Computed values

Formula  Space group  Case  experimental value  Functional  Remark  Result
monoclinic sodium sulfate  C2  -  -  r²SCAN  -  high-frequency dielectric constant ε∞ 2.11; frequency of the lowest-lying optical mode 108 cm⁻¹; highest phonon frequency at Γ with the non-analytical term correction 1219 cm⁻¹; reciprocal effective permittivity for polarons (1/ε∞ − 1/ε0) 0.302
hexagonal Zr₃V₂GaAl₃  P6₃/mcm  -  -  r²SCAN  -  formation energy -0.4 eV atom⁻¹
pyrite-type platinum diphosphide  -  -  -  PET-OMAD-S (machine-learned potential)  -  VRH shear modulus G 98.90 GPa; E_Hill 248.8 GPa; stiffness matrix element C11 359.8 GPa; stiffness matrix element C12 77.04 GPa; stiffness matrix element C44 77.60 GPa; Voigt-Reuss-Hill Poisson ratio ν_VRH 0.258
rhombohedral NbAs₂S₂  R3m  -  -  PBEsol with the coupling to phonons  -  Sommerfeld coefficient 10.23 mJ/(mol K²)
rhombohedral BaSrS₂  R-3m  -  -  r2SCANh  -  total magnetic moment per atom 0.0 μB/atom
tetragonal ZrTiOs₂  P4/mmm  -  -  r²SCAN  -  theoretical density 13.41 g/cc; energy above the convex hull of competing phases 48 meV/atom; cohesive energy per atom 7.32 eV atom⁻¹; electronic DOS g(EF) 0.16 per eV per atom
trigonal Ag₂PbTe₂  P-3m1  -  -  r2SCAN+rVV10  -  shear modulus 12.6 GPa; modulus of elasticity 35.1 GPa
alpha-Ti  P63/mmc  at 9 GPa  Ti (P63/mmc) at ambient pressure: volume = 17.66 Å³/atom (diffraction)  GFN1-xTB (tight binding)  -  mean atomic volume 17 Å^3/atom
tetragonal CuGaGeS₄  I-4  temperature: 300  -  Boltzmann equation in PET-MAD, on a structure that the potential relaxed and DFT didn't  -  average lattice thermal conductivity at 300 K from the Boltzmann transport equation with a machine-learned potential 8.79 W/m·K; highest principal lattice thermal conductivity at 300 K from the Peierls–Boltzmann equation with a machine-learned force field 9.78 W/m·K; lowest directional lattice thermal conductivity at 300 K from the Boltzmann transport equation with a machine-learning interatomic potential 6.82 W/m·K; lattice thermal conductivity anisotropy ratio κ_max/κ_min at 300 K (BTE, machine-learned potential) 1.43; Tr(κL)/3 of the isotope-pure crystal at 300 K from the phonon Boltzmann equation with an ML interatomic potential 8.93 W/m·K; mode-averaged relative phonon linewidth ⟨Γ/ω⟩ (MLFF + BTE, 300 K) 1.6 %
hexagonal AuPd₂Sn  P-6m2  -  -  GGA-PBEsol  doubtful: it relaxed to a cell whose proportions differ from the given one's by over 8%  min. optical phonon freq. at Γ (imag. as negative) 69.24 cm⁻¹
rhombohedral Nb₆Zn₇  R-3m  no spin  -  r²SCAN  -  theoretical density 8.40 g/cc; cohesive energy per atom 3.97 eV atom⁻¹; electronic DOS g(EF) 0.35 per eV per atom
rhombohedral Si₂H  R-3m  -  -  HSE06+D3  -  calculated bandgap energy 1.9 eV
rhombohedral K₄ZnAs₂  R-3m  +2% biaxial strain in the (0001) plane, other dimensions held  -  GGA-PBEsol  -  nearest-neighbor distance averaged over all atoms 2.915 angstrom; shortest Zn nearest-neighbour distance 2.296 angstrom; distance from Zn to its farthest first-shell neighbor 2.296 angstrom
monoclinic Ca₅Mn₄O₁₀  C2/m  -  -  r2SCAN+U  -  highest magnetic moment on any atom 4.15 μB; saturation magnetization 0.00 T; magnetic energy difference ΔE = E_other − EFM (lowest-energy other order) -14.2 meV per magnetic atom
rhombohedral In₂SeS  R3m  nanosheet, 1 layer  -  MACE-MPA-0+D3(BJ) (machine-learned potential)  -  cleavage energy 0.3 J/m²
Rb2Li6Pd  P-3m1  -  -  r²SCAN  -  theoretical density 1.85 g/cc; energy above the convex hull of competing phases 71 meV/atom; cohesive energy per atom 1.73 eV atom⁻¹; electronic DOS g(EF) 0.41 per eV per atom
monoclinic niobium tetrachloride  C2/m  -  NbCl4 (monoclinic, C2/m): density = 3.2 g/cm³ (298 K)  GGA-PBE  -  theoretical density 2.46 g/cc; energy above the convex hull of competing phases -11 meV/atom; cohesive energy per atom 3.89 eV atom⁻¹
matlockite-type dysprosium oxychloride  -  -  formation enthalpy = -986.2 kJ/mol, or -3.407 eV/atom (powder, average of published experimental values)  r2SCAN+rVV10  -  formation energy -3.6 eV atom⁻¹
hexagonal lead fluoride  P-62m  -  PbF2 (fluorite, Fm-3m): electronic permittivity = 2.9 (approximate value)  r²SCAN  -  high-frequency dielectric constant ε∞ 3.61; minimum optical phonon frequency at q = 0 -63 cm⁻¹; highest phonon frequency at Γ with the non-analytical term correction 366 cm⁻¹
KPO2F2  Pnma  -  -  an optimally tuned hybrid  -  calculated bandgap energy 10.4 eV
CmPt  Cmcm  -  -  r²SCAN  -  theoretical density 15.88 g/cc; energy above the convex hull of competing phases -97 meV/atom; cohesive energy per atom 5.96 eV atom⁻¹; electronic DOS g(EF) 0.60 per eV per atom
orthorhombic FeSb₂O₃F₂  Cmcm  -  -  r2SCAN+U  the magnetic order is undecided  highest magnetic moment on any atom 3.44 μB; saturation magnetization 0.34 T; magnetic energy difference ΔE = E_other − EFM (lowest-energy other order) 0.0 meV per magnetic atom
cristobalite-type boron arsenate  -  at 5 GPa  -  GGA-PBEsol  -  me* 0.64 m0
hexagonal HfWAlC  P-6m2  -  -  GGA-PBEsol  -  mean atomic volume 14 Å^3/atom